Calculated properties

Au3La6N2 (I4/mmm) by DFT (r2SCAN) -> electrons per atom (filled shells, La 5d) 1.9, band centre from the Fermi level (filled shells, La 5d) -2.17 eV, electrons per atom (filled shells, La 4f) 0.2, band centre from the Fermi level (filled shells, La 4f) -2.27 eV, electrons per atom (filled shells, Au 5d) 9.5, band centre from the Fermi level (filled shells, Au 5d) -4.83 eV
(110)-oriented Ga5AgMg4 surface (P4/mmm), t_film = 8.5 Å by hybrid DFT (HSE06) -> density of states within about 0.2 eV of the Fermi level 0.336 states/eV per atom
SnZnAuRu (F-43m) by WC -> theoretical band gap 0.00 eV
BaMn4Se8 (R-3m) by r²SCAN+rVV10 -> nearest neighbours (Mn–Se) 2.52 Å, nearest neighbours (Ba–Se) 3.23 Å
Pt2Ag2B (P4/mbm) by DFT (r2SCAN) -> resistivity times mean free path along worst axis 34.7 ×10⁻¹⁶ Ω m²
Al0.625In0.375N/Ga0.8125In0.1875N grown on Ga0.8125In0.1875N(10−10) by HSE06 with spin–orbit coupling (remark: this method failed a lab check: barrier for holes) -> hole barrier from the first layer into the second -0.223 eV
Ba2SnO4(001) [I4/mmm]/ScPtSb(100) [F-43m] by r²SCAN+rVV10 with HSE06 band edges -> valence offset (film less substrate) -2.32 eV, conduction offset (film less substrate) 1.33 eV
AlSc2N3 (Pmmn) by DFT (r2SCAN) -> theoretical smallest direct gap 0.868 eV
Co2YP2 (P4/nmm) by DFT (r2SCAN) (remark: metallic, and in good metals electrons carry most of the heat) -> bulk over shear modulus 1.84, longitudinal sound speed 6.64 km/s, transverse sound speed 3.73 km/s, mean sound speed 4.15 km/s, Debye temperature 515 K, minimum lattice thermal conductivity 1.4 W/(m K)
Na4TeO5 (P-1), conduction electrons by HSE06 with spin–orbit coupling -> Seebeck coefficient at 300 K (doping 1e+18 per cm³) -391 μV/K, Seebeck coefficient at 300 K (doping 1e+19 per cm³) -201 μV/K, Seebeck coefficient at 300 K (doping 1e+20 per cm³) -63 μV/K
BaGe4O9 (P321) by hybrid DFT (HSE06) -> electronic permittivity 3.12, refractive index 1.77, birefringence 0.019, reflectance below the gap 0.077, electronic polarisability 18.4 Å³ per formula unit; vs measured: refractive index 1.783 (at 589 nm, along c, polarizing microscope)
film of Cu2Sb on GaN(10-10) by r²SCAN with HSE06 band edges (remark: this method failed its lab check) -> electron barrier 1.02 eV, hole barrier 2.13 eV